Simulation summary

crystal; space group; case; measured; theory; remark; result
Pb3(PO4)2; C2/c; -; standard entropy 84.4 cal/(mol K) (298 K); r2SCAN, harmonic; -; "ratio of the lowest phonon gap's upper edge to its lower (1 if there is no gap) by r2SCAN 1.28; zero-point energy by r2SCAN 73.4 meV per atom; vibrational entropy at 298 K by r2SCAN 334 J/(mol K)"
YNiAu4; F-43m; fixed YPdAu4 cell; -; PBEsol+DMFT; -; electronic heat capacity coefficient γ 21.228 mJ/(mol K²)
Pd8Al2Bi; Cm; -; -; r²SCAN; -; "energy above hull 80 meV/atom; cohesive energy 4.31 eV/atom; states at Fermi level 0.41 per eV per atom; unenhanced Sommerfeld coefficient 10.7 mJ/(mol K²); density 10.54 g/cm³; formation energy with spin-orbit coupling -0.450 eV/atom"
BaGe2As2; P42mc; -; -; r2SCAN+rVV10; -; "vibrational entropy (50 K) 28.5 J/(mol K); vibrational entropy (100 K) 75.0 J/(mol K); vibrational entropy (200 K) 144.5 J/(mol K); vibrational entropy (298 K) 190.5 J/(mol K); vibrational entropy (600 K) 275.5 J/(mol K); vibrational entropy (1000 K) 338.5 J/(mol K)"
CrNb4S8; P63/mmc; -; -; r²SCAN; -; "energy above hull 0.0 meV/atom; cohesive energy 5.38 eV/atom; states at Fermi level 0.26 per eV per atom; unenhanced Sommerfeld coefficient 7.9 mJ/(mol K²); density 4.83 g/cm³"
L12 Ni3Ge; Pm-3m; -; -; PBEsol+DMFT; -; electronic heat capacity coefficient γ 7.896 mJ/(mol K²)
CaRuCoSi2; I-4m2; -; -; PBEsol+DMFT; -; electronic heat capacity coefficient γ 7.685 mJ/(mol K²)
CaYTeSe; R3m; -; -; r2SCAN+rVV10; -; "energy above hull 57 meV/atom; cohesive energy 4.87 eV/atom; states at Fermi level 0.40 per eV per atom; unenhanced Sommerfeld coefficient 3.80 mJ/(mol K²); density 5.13 g/cm³; formation energy with spin-orbit coupling -1.928 eV/atom"
Fe6AlGe; P4/mmm; -; -; r²SCAN; -; "energy above hull 32 meV/atom; cohesive energy 4.53 eV/atom; states at Fermi level 0.55 per eV per atom; unenhanced Sommerfeld coefficient 10.48 mJ/(mol K²); density 7.44 g/cm³"
MgPd15Sb4; P4/mmm; -; -; r²SCAN; -; "energy above hull 35 meV/atom; cohesive energy 4.07 eV/atom; states at Fermi level 0.41 per eV per atom; unenhanced Sommerfeld coefficient 19.2 mJ/(mol K²); density 10.9 g/cm³; formation energy with spin-orbit coupling -0.397 eV/atom"
amorphous B3H (ρ = 1.286 g/cm³); -; -; -; r2SCAN+rVV10; a learned potential made the glass; "vibrational entropy at 300 K 0.837 k_B per atom; zero-point energy 154 meV/atom"
Ti6Ni5Ru; C2/m; -; -; r²SCAN; -; "energy above hull 53 meV/atom; cohesive energy 5.23 eV/atom; states at Fermi level 0.73 per eV per atom; unenhanced Sommerfeld coefficient 20.8 mJ/(mol K²); density 6.95 g/cm³"
Y4SiTeSe2; P2/m; -; -; r2SCAN+rVV10; -; "energy above hull 33 meV/atom; cohesive energy 5.47 eV/atom; states at Fermi level 0.33 per eV per atom; unenhanced Sommerfeld coefficient 6.24 mJ/(mol K²); density 5.45 g/cm³; formation energy with spin-orbit coupling -1.702 eV/atom"
delafossite PdCoO2; -; [11-20]–[1-100] shear strain: +1.2%; unstrained PdCoO2 (R-3m): Sommerfeld coefficient 1.28 mJ/(mol K²); PBEsol+DMFT; -; electronic heat capacity coefficient γ 1.412 mJ/(mol K²)
Ni3N2; R-3c; on the lattice of Cr3N2; -; PBEsol+DMFT; -; electronic heat capacity coefficient γ 16.410 mJ/(mol K²)
Ti2ZnN MAX phase; -; under uniaxial strain of +1.2% in the [1-100] direction; -; PBEsol+DMFT; -; electronic heat capacity coefficient γ 4.908 mJ/(mol K²)
CuCo4InSe8; F-43m; -; -; r²SCAN; -; "isochoric heat capacity (50 K) 77 J/(mol K); isochoric heat capacity (100 K) 199 J/(mol K); isochoric heat capacity (200 K) 295 J/(mol K); isochoric heat capacity (298 K) 323 J/(mol K); isochoric heat capacity (600 K) 343 J/(mol K); isochoric heat capacity (1000 K) 347 J/(mol K)"
NbPd4Al5; P4/mmm; -; -; r²SCAN; -; "energy above hull 55 meV/atom; cohesive energy 4.86 eV/atom; states at Fermi level 0.33 per eV per atom; unenhanced Sommerfeld coefficient 7.7 mJ/(mol K²); density 7.39 g/cm³"
WTe2; C2/m; -; WTe2 (Pmn21): density 9.43 g/cm³, formation enthalpy -38 kJ/mol, or -0.131 eV/atom (single crystal, 298.15 K, fluorine combustion calorimetry); r2SCAN+rVV10; -; "energy above hull 0.0 meV/atom; cohesive energy 4.58 eV/atom; states at Fermi level 0.15 per eV per atom; unenhanced Sommerfeld coefficient 1.05 mJ/(mol K²); density 9.21 g/cm³; formation energy with spin-orbit coupling -0.096 eV/atom"
Ba2CaCu2Tl2O8; I4/mmm; at 16 GPa; -; PBEsol+DMFT; -; electronic heat capacity coefficient γ 4.20 mJ/(mol K²)
Rh3Zn2Al; Cmmm; -; -; PBEsol+DMFT; -; electronic heat capacity coefficient γ 5.112 mJ/(mol K²)
NbW; Fd-3m; under uniaxial strain of -2% in the [001] direction; -; PBEsol+DMFT; -; electronic heat capacity coefficient γ 3.148 mJ/(mol K²)
TaTi2SiC4; P3m1; -; -; PBEsol+DMFT; -; electronic heat capacity coefficient γ 6.264 mJ/(mol K²)
Zn2GeSiN4; P21; -; -; r²SCAN; -; "vibrational entropy (50 K) 4.8 J/(mol K); vibrational entropy (100 K) 25.6 J/(mol K); vibrational entropy (200 K) 75.2 J/(mol K); vibrational entropy (298 K) 121.6 J/(mol K); vibrational entropy (600 K) 232.0 J/(mol K); vibrational entropy (1000 K) 325.6 J/(mol K)"